First-principles data

According to r2SCAN+U+rVV10, Bi$_{2}$CoSnO$_{6}$ in P2$_{1}$/c has a maximum local magnetic moment of 2.58 μ_B and a magnetic energy difference ΔE = E$_{other}$ − E$_{FM}$ (lowest-energy other order) of -43 meV per magnetic atom.

According to hybrid DFT (HSE06), TiMoN$_{2}$ in P6$_{3}$/mmc has a maximum local magnetic moment of 0.21 μ_B and a magnetization of 0.15 T.

At the DFT (r2SCAN) level, SrMo$_{6}$S$_{8}$ in R$\bar{3}$ (remark: the magnetic order is undecided) shows a maximum local magnetic moment of 0.16 μ_B, a magnetization of 0.07 T and an absolute value of the spin polarization at E$_{F}$ of 19 %.

At the DFT (r2SCAN) level, lithiated spinel LiTiO$_{2}$ shows a maximum local magnetic moment of 0.51 μ_B, a magnetization of 0.00 T, an absolute value of the spin polarization at E$_{F}$ of 0.00 % and a magnetic energy difference ΔE = E$_{other}$ − E$_{FM}$ (lowest-energy other order) of -8 meV per magnetic atom.

According to DFT (r2SCAN), Li10Rh2H7 in P3m1 (remark: the magnetic order is undecided) has a maximum local magnetic moment of 0.32 μ_B, a magnetization of 0.00 T, an absolute value of the spin polarization at E$_{F}$ of 2 % and a magnetic energy difference ΔE = E$_{other}$ − E$_{FM}$ (lowest-energy other order) of -1.4 meV per magnetic atom.

According to DFT (r2SCAN), bixbyite-type ferric oxide has a maximum local magnetic moment of 3.81 μ_B, a magnetization of 0.00 T and a magnetic energy difference ΔE = E$_{other}$ − E$_{FM}$ (lowest-energy other order) of -214 meV per magnetic atom. As measured, it has an ordered moment of 3.65 μB (for Fe, 10 K, neutron powder diffraction). As measured, Fe2O3 (γ (maghemite)) has a saturation magnetisation of 0.503 T (bulk).

At the rev-vdW-DF2 level, GdIBr2 in C2/m shows a maximum local magnetic moment of 6.89 μ_B, a magnetization of 0.00 T and a magnetic energy difference ΔE = E$_{other}$ − E$_{FM}$ (lowest-energy other order) of -4 meV per magnetic atom.

At the r2SCAN+U level, CrRuSbO$_{6}$ in P4$_{2}$nm shows a maximum local magnetic moment of 2.38 μ_B, a magnetization of 0.12 T and a magnetic energy difference ΔE = E$_{other}$ − E$_{FM}$ (lowest-energy other order) of -83 meV per magnetic atom.

At the r2SCAN+U level, cobalt blue (CoAl$_{2}$O$_{4}$) shows a maximum local magnetic moment of 2.50 μ_B, a magnetization of 0.00 T and a magnetic energy difference ΔE = E$_{other}$ − E$_{FM}$ (lowest-energy other order) of -11 meV per magnetic atom. In experiments on it, the ordered moment is 1.9 μB (spinel, for Co, collinear, along [001]).

According to DFT (r2SCAN), Sc5Co2Bi in P4/mmm has a maximum local magnetic moment of 1.38 μ_B, a magnetization of 0.22 T, an absolute value of the spin polarization at E$_{F}$ of 45 % and a magnetic energy difference ΔE = E$_{other}$ − E$_{FM}$ (lowest-energy other order) of 28 meV per magnetic atom.

According to DFT (r2SCAN), CeMnFeB$_{6}$ in Pmmm has a maximum local magnetic moment of 1.83 μ_B, a magnetization of 0.01 T, an absolute value of the spin polarization at E$_{F}$ of 28 % and a magnetic energy difference ΔE = E$_{other}$ − E$_{FM}$ (lowest-energy other order) of -86 meV per magnetic atom.

According to r2SCAN+U, Li$_{2}$NiTi$_{4}$O$_{4}$(PO$_{4}$)$_{4}$ in P$\bar{1}$ (remark: the magnetic order is undecided) has a maximum local magnetic moment of 1.71 μ_B, a magnetization of 0.07 T and a magnetic energy difference ΔE = E$_{other}$ − E$_{FM}$ (lowest-energy other order) of 0.0 meV per magnetic atom.

At the DFT (r2SCAN) level, Mg5Ni3O8 in I4/mmm (remark: the magnetic order is undecided) shows a maximum local magnetic moment of 1.65 μ_B, a magnetization of 0.16 T and a magnetic energy difference ΔE = E$_{other}$ − E$_{FM}$ (lowest-energy other order) of -133 meV per magnetic atom.

According to r2SCAN+U, CaFeO2 in P-421m has a maximum local magnetic moment of 3.35 μ_B, a magnetization of 0.00 T and a magnetic energy difference ΔE = E$_{other}$ − E$_{FM}$ (lowest-energy other order) of -92 meV per magnetic atom.

According to DFT (r2SCAN), Sr$_{4}$O$_{3}$ in P4/nmm has a maximum local magnetic moment of 0.07 μ_B, a magnetization of 0.00 T, an absolute value of the spin polarization at E$_{F}$ of 24 % and a magnetic energy difference ΔE = E$_{other}$ − E$_{FM}$ (lowest-energy other order) of 8 meV per magnetic atom.

At the DFT (r2SCAN) level, TaW2N5 in Cmcm shows a maximum local magnetic moment of 0.46 μ_B, a magnetization of 0.00 T, an absolute value of the spin polarization at E$_{F}$ of 0.00 % and a magnetic energy difference ΔE = E$_{other}$ − E$_{FM}$ (lowest-energy other order) of -13 meV per magnetic atom.